[DFT (r2SCAN)] NbMnSi (No. 62): largest atomic moment = 2.39 μB, magnetisation = 0.58 T, size of the spin polarisation at Fermi level = 27 %, lead of parallel spins over the best other order = 41 meV per magnetic atom
[DFT (PBEsol)] gray antimony (Sb): shear modulus (Hill average) = 29.27 GPa, Young's modulus (Hill average) = 72.02 GPa, elastic constant C11 = 100.9 GPa, elastic constant C12 = 27.59 GPa, elastic constant C13 = 27.61 GPa, elastic constant C33 = 52.41 GPa; vs expt.: shear modulus = 19 GPa, Young's modulus = 78 GPa (293 K), C11 = 101.3 GPa (single crystal, 295 K), C12 = 32.2 GPa (α-As type), C13 = 26.15 GPa (trigonal, single crystal), C33 = 42.7 GPa (single crystal, 293 K, ultrasonic)
[DFT (r2SCAN)] Ni3Al6Si (No. 139): magnetic moment = 0.00 μB per atom
[DFT (r2SCAN)] Ba2ThSb4 (No. 166): magnetic moment = 0.00 μB per atom
[r²SCAN+rVV10] NbI4Cl (No. 79): density = 4.59 g/cm³, cohesive energy = 3.00 eV/atom
[DFT (r2SCAN)] TaWNbRu (No. 216): bulk modulus = 257 GPa
[DFT (r2SCAN)] AuTl5Te2 (No. 140), NSP calculation: density = 9.61 g/cm³, cohesive energy = 2.52 eV/atom, states at Fermi level = 0.02 per eV per atom
[hybrid DFT (HSE06)] Ruddlesden–Popper Li2SrTa2O7 (No. 139): volume = 11.8 Å³ per atom; vs expt.: volume = 11.83 Å³/atom (diffraction)
[PBE+SOC] Pd, at a pressure of 4 GPa: density of states within about 0.2 eV of the Fermi level = 2.033 states/eV per atom, mean Fermi velocity = 2.864 10⁵ m/s
[DFT (r2SCAN)] YNiSn (No. 189): magnetic moment = 0.00 μB per atom
[DFT (r2SCAN)] RuB2 (Pmmn), (100) surface, 5.7 Å film: work function = 5.07 eV
[r²SCAN+U] Rb3MnO4 (P21/m): density = 3.92 g/cm³
[DFT (PBEsol)] Rb (I4/mmm): density = 1.639 g/cm³, mean distance to the nearest neighbour = 4.831 Å, lattice constant a = 5.690 Å, lattice constant c = 5.349 Å, shortest distance from Rb to another atom = 4.831 Å; vs expt.: Rb (cubic, Im-3m): density = 1.53 g/cm³
[DFT (PBE)] W2Al3 (No. 139): volume = 15.6 Å³ per atom
[DFT (PBE)] hcp Lu: lowest optical phonon at the zone centre (negative if imaginary) = 69.34 cm⁻¹
[DFT (r2SCAN)] NaSr2AuO4 (No. 123), temperature: 300: lattice thermal conductivity in its best direction at 300 K by the Boltzmann equation in r2SCAN = 4.73 W/(m K), lattice thermal conductivity in its worst direction at 300 K by the Boltzmann equation in r2SCAN = 3.99 W/(m K), ratio of the best direction's lattice thermal conductivity to the worst's at 300 K by the Boltzmann equation in r2SCAN = 1.18, mean lattice thermal conductivity with one isotope of each element at 300 K by the Boltzmann equation in r2SCAN = 4.25 W/(m K), mean width of the phonons, as a share of their frequency, in r2SCAN at 300 K = 3.6 %, free path beyond which half of the heat is carried at 300 K by the Boltzmann equation in r2SCAN = 10.9 nm